{"formula": "BaNb2O6", "sg": "Pbam", "xc": "HSE06", "calculated band gap [eV]": 4.09, "observed": "BaNb2O6 (C2221): band gap = 3.84 eV (powder, diffuse reflectance)"}
{"formula": "N3 Na1 U1 Zn1", "sg": "P21/m, #11", "xc": "r2SCAN shifted to the HSE06 gap", "calculated onset above band gap [eV]": 0.34, "onset of direct absorption at 10 per μm [eV]": 3.06, "direct absorption at 589 nm [per μm]": 0.00, "efficiency of an ideal solar cell 0.5 μm thick by direct absorption [%]": 9.4}
{"formula": "Ag2 In1 Ta1", "sg": "P4mm, #99", "xc": "PBEsol", "lowest optical phonon at the zone centre (negative if imaginary) [cm⁻¹]": 76.99, "resistivity from phonons at 300 K (in the basal plane) [μΩ cm]": 13.00, "resistivity from phonons at 300 K (along c) [μΩ cm]": 19.09, "electron-phonon coupling constant λ": 0.256, "electrons' mean free path at 300 K [nm]": 10.68}
{"formula": "SrCaNI", "sg": "R-3m", "xc": "revTPSS", "volume [Å³ per atom]": 24.9}
{"formula": "Ca8 In2 Pt1", "sg": "C2/m, #12", "xc": "r²SCAN", "remark": "metallic, and in good metals electrons carry most of the heat", "bulk over shear modulus": 1.86, "longitudinal sound speed [km/s]": 3.76, "transverse sound speed [km/s]": 2.11, "mean sound speed [km/s]": 2.34, "Debye temperature [K]": 221, "minimum lattice thermal conductivity [W/(m K)]": 0.44}
{"formula": "Au1 Cl8 Hg2 K1", "sg": "P-1, #2", "xc": "r2SCAN+rVV10", "formation energy [eV per atom]": -0.96}
{"formula": "Cu2 Ni3", "sg": "R-3m, #166", "xc": "r²SCAN", "unscreened plasma energy of free electrons [eV]": 5.39, "least unscreened plasma energy over polarisations [eV]": 4.17, "lowest plasmon [eV]": 10.99, "plasmonic quality −ε1/ε2 at 633 nm": 0.77, "sunlight absorbed by an opaque piece [%]": 27, "daylight through a 10 nm film [%]": 23}
{"formula": "Ga1 Mn1 S7 Sm3", "sg": "P63, #173", "case": "(11-20) surface, Sm termination above SmS2", "xc": "r²SCAN", "outer atoms move out from slab middle (Sm) [Å]": -0.44}
{"formula": "K3 La1 O9 Te2", "sg": "P63/mmc, #194", "xc": "r2SCAN shifted to the HSE06 gap", "refractive index at long wavelengths": 1.75, "electronic permittivity": 3.07, "refractive index at 589 nm": 1.78, "birefringence at long wavelengths": 0.034, "birefringence at 589 nm": 0.036, "Abbe number": 45}
{"formula": "O8 Pb1 Sb2 Sn1", "sg": "C2/m, #12", "xc": "QSGW", "calculated smallest direct gap [eV]": 4.409}
{"formula": "Ba2 Ge7 Mg12", "sg": "P-3, #147", "xc": "r²SCAN", "mean Bader basin volume (Ba) [Å³]": 28.0, "mean Bader basin volume (Mg) [Å³]": 7.6, "mean Bader basin volume (Ge) [Å³]": 46.7}
{"formula": "Fe4 S3", "sg": "P21/m, #11", "xc": "r2SCAN+rVV10", "net magnetic moment [μB per atom]": 0.00}
{"formula": "Y2Ni5B4", "sg": "C2/m", "xc": "r²SCAN", "absorption of a small sphere in water (400 to 700 nm) [μm²/μm³]": 19, "absorption of a small sphere in water (700 to 1350 nm) [μm²/μm³]": 5.6}
{"formula": "Al1 Ga2 N3", "sg": "I-4m2, #119", "case": "+0.8% uniaxial strain parallel to [110]", "xc": "r²SCAN", "energy relative to the unstrained cell [meV/atom]": 0.381, "uniaxial stress, positive in tension [GPa]": 1.483}
{"formula": "romarchite (tin monoxide)", "case": "K-Ga pair (K_Sn–Ga_Sn)", "xc": "HSE06", "metastable transition level above valence band (0/-1) [eV]": 0.60, "metastable transition level below conduction band (0/-1) [eV]": 0.02, "metastable transition level above valence band (-1/-2) [eV]": 0.33, "metastable transition level below conduction band (-1/-2) [eV]": 0.28}
{"formula": "largely disordered Y3Al on amorphous HfO2 with 4.5 O/nm² between them", "xc": "r²SCAN", "remark": "a learned potential made the glass; this method failed its lab check", "effective work function [eV]": 3.340}
{"formula": "Co1 Cs1 Mn2 O6", "sg": "C2/m, #12", "case": "temperature: 300", "xc": "Boltzmann equation in r2SCAN+U", "remark": "without scattering by spins", "mean lattice thermal conductivity at 300 K by the Boltzmann equation in r2SCAN+U [W/(m K)]": 28.27, "lattice thermal conductivity in r2SCAN+U at 300 K in the worst direction [W/(m K)]": 1.59, "ratio of the lattice thermal conductivity in r2SCAN+U at 300 K in the best direction to that in the worst": 26.9}
{"formula": "ordered CdS0.5Se0.25Te0.25", "sg": "R3m, #160", "xc": "r²SCAN", "hole mass (harmonic mean over directions) [m_e]": 0.264}
{"formula": "Al5 As3 N1 P1", "sg": "Cm, #8", "xc": "PET-OMat-S (machine-learned potential)", "transverse speed of sound in a polycrystal [km/s]": 3.730, "elastic Debye temperature [K]": 456.8}
{"formula": "C9H21CuIN3", "sg": "P-1", "xc": "HSE06", "calculated band gap [eV]": 4.20}
{"formula": "ordered CaSnTe1.5Se0.5", "sg": "P4mm, #99", "xc": "r2SCAN+rVV10", "density [g/cm³]": 5.27, "cohesive energy [eV/atom]": 3.85}
{"formula": "Ba1 Ru1 Si1", "sg": "P4/nmm, #129", "xc": "r²SCAN", "bulk modulus [GPa]": 25}
{"formula": "InGaP (In content 12.5%)/GaAsP (P content 68.75%) interface, pseudomorphic on GaAs0.3125P0.6875(001)", "xc": "HSE06 + spin-orbit coupling", "electron barrier from the first layer into the second [eV]": 0.063, "hole barrier from the first layer into the second [eV]": -0.170, "calculated first layer's gap [eV]": 2.163, "calculated second layer's gap [eV]": 2.056}
{"formula": "Cu4 O3 Sr1", "sg": "I-4, #82", "xc": "r²SCAN", "volume [Å³ per atom]": 15.1}
{"formula": "Rb3Fe(PO4)2", "sg": "C2/m", "xc": "r2SCAN+U", "Curie Weiss temperature [K]": -40}
{"formula": "LiTlHPO3", "sg": "C2", "xc": "r2SCAN+rVV10", "elastic constant (C11) [GPa]": 32.2, "elastic constant (C12) [GPa]": 22.0, "elastic constant (C13) [GPa]": 22.0, "elastic constant (C22) [GPa]": 60.2, "elastic constant (C23) [GPa]": 26.0, "elastic constant (C33) [GPa]": 59.4}
{"formula": "Hf3 Sn1 Zr2", "sg": "Cmmm, #65", "xc": "r²SCAN", "states at Fermi level with spin-orbit coupling [per eV per atom]": 0.66}
{"formula": "NaOH", "sg": "Pbcm", "xc": "r²SCAN", "mean Bader basin volume (Na) [Å³]": 8.1, "mean Bader basin volume (O) [Å³]": 17.7, "mean Bader basin volume (H) [Å³]": 2.6}
{"formula": "C1 F1 La1 N2", "sg": "P21/m, #11", "case": "(1 1 0) surface, 6.3 Å thick", "xc": "PBEsol", "remark": "doubtful: the cells may differ in a second way, such as a distortion that only some of them made, so their differences needn't come from the stated change", "surface ionization energy [eV]": 5.50}
{"formula": "Pm-3m AuZn(111)/Pnnm InS(010) interface", "xc": "r2SCAN+rVV10", "remark": "this method failed a lab check: work of separation", "work of separation [J/m²]": 1.12}
{"formula": "sodium orthovanadate (Na3VO4)", "sg": "P-1, #2", "xc": "r²SCAN", "formation energy [eV per atom]": -2.35, "observed": "Na3VO4 (phase not stated): formation enthalpy = -420 kcal/mol (298 K)"}
{"formula": "orthorhombic bismuth sulfide", "case": "Mg substitutional on Bi (Mg_Bi), 4c site (0.34, 0.25, 0.97), most favorable growth conditions for this defect", "xc": "r2SCAN+rVV10 with HSE06 band edges", "formation energy with Fermi level at valence band top (charge +1) [eV]": 0.58, "formation energy with Fermi level at valence band top (charge -1) [eV]": 1.86}